[r2SCAN] Ba3In4Sn7 (space group C2/m): atomic volume = 31.2 A^3/atom
[PBEsol] TiIr (space group P4/mmm), -1.6% strain applied along the [110] axis: atomic volume = 14.5 A^3/atom; vs experimental value: unstrained TiIr (P4/mmm): volume = 14.74 Å³/atom (diffraction)
[r2SCAN] Ti2HgI2Br2 (space group C2/m): atomic volume = 31.1 A^3/atom
[r2SCAN] ordered SnSe0.5Te0.5 (space group R-3m): atomic volume = 29.7 A^3/atom
[HSE06] PtZr2O6 (space group P42/mnm): atomic volume = 12.1 A^3/atom
[r2SCAN] PbTa4O11 (space group R32): atomic volume = 13.0 A^3/atom; vs experimental value: PbTa4O11 (R3): volume = 12.94 Å³/atom (diffraction)
[r2SCAN] Y6PbGe3Si4 (space group P1), -4.5% biaxial strain in the (001) plane: atomic volume = 21.0 A^3/atom
[r2SCAN] GeSi2 (space group P-3m1), at a pressure of 0.5 GPa: atomic volume = 20.8 A^3/atom
[SevenNet-l3i5 (machine-learned potential)] La3ZnIn2 (space group P4/mmm): atomic volume = 29.6 A^3/atom
[r2SCAN+rVV10] Rb4Sc15S21 (space group Cm): atomic volume = 22.1 A^3/atom
[PET-OMat-S (machine-learned potential)] HfRu3Si4 (space group Pm): atomic volume = 15.2 A^3/atom
[PBEsol] B4 ZnO, -1.5% isotropic strain within the (10-10) plane: atomic volume = 11.6 A^3/atom; vs experimental value: unstrained ZnO (P63mc): volume = 11.90 Å³/atom (293 K, diffraction)